| Crystal | Symmetry | expt. | Method | Remark | Bulk modulus [GPa] |
|---|---|---|---|---|---|
| ScW2B4 | Immm | - | PET-OMAD-S (machine-learned potential) | - | 260 |
| cubic PtSbAs | P2$_{1}$3 | - | r2SCAN meta-GGA | - | 133 |
| tetragonal BaLaSb | I4/mmm | - | r2SCAN+rVV10 | - | 34 |
| Sc2BiSbO8 | Immm | - | MACE-MPA-0 (machine-learned potential) | - | 162 |
| cubic CaAu$_{5}$ | F$\bar{4}$3m | - | r2SCAN meta-GGA | - | 114 |
| orthorhombic NaAgMoO$_{4}$ | Pnma | - | r2SCAN meta-GGA | - | 50 |
| monoclinic Ti$_{2}$Ta$_{4}$Al$_{3}$C$_{3}$ | C2/c | - | r2SCAN meta-GGA | - | 186 |
| triclinic V$_{2}$Si$_{4}$O$_{11}$ | P1 | - | r2SCAN+U | - | 68 |
| orthorhombic K$_{2}$NaLiSSe | Pmm2 | - | WC | - | 26 |
| orthorhombic CsK$_{3}$Mg$_{4}$F$_{12}$ | Cmcm | - | r2SCAN+rVV10 | - | 69 |
| hexagonal ZrNiP | P6$_{3}$/mmc | - | r2SCAN meta-GGA | - | 186 |
| tetragonal RbCaAs | P4/nmm | - | r2SCAN+rVV10 | - | 24 |
| orthorhombic ScZr$_{2}$Bi | Cmcm | - | PET-OMAD-S (machine-learned potential) | - | 77 |
| Ag5InSn2 | I4/mmm | - | r2SCAN meta-GGA | - | 79 |
| tetragonal Mn$_{3}$Pd | P$\bar{4}$m2 | - | MACE-MPA-0 (machine-learned potential) | doubtful | 99 |
| Nb10Pb7 | P-31m | - | GGA-PBEsol | - | 116 |
| Sr2MgUO6 | P21/c | - | r2SCAN meta-GGA | - | 120 |
| spinel MgCo$_{2}$O$_{4}$ | - | - | r2SCAN+U | - | 215 |
| tetragonal La$_{2}$Pd$_{2}$Pb | P4/mbm | - | r2SCAN meta-GGA | - | 76 |
| tetragonal BaCaMgAu$_{2}$ | I$\bar{4}$m2 | - | r2SCAN meta-GGA | - | 42 |
| hexagonal Mg$_{3}$HfZr$_{3}$ | P6$_{3}$/m | - | r2SCAN meta-GGA | - | 73 |
| triclinic HfTi$_{3}$O$_{8}$ | P$\bar{1}$ | - | r2SCAN meta-GGA | - | 147 |
| tetragonal Ta$_{3}$W$_{2}$ | I4/mmm | Ta0.6W0.4 (alloy, Im-3m): bulk modulus = 237.9 GPa (298 K, ultrasonic pulse superposition) | r2SCAN+rVV10 | - | 246 |
| Sc2Fe2RuAl | Cmcm | - | r2SCAN meta-GGA | - | 123 |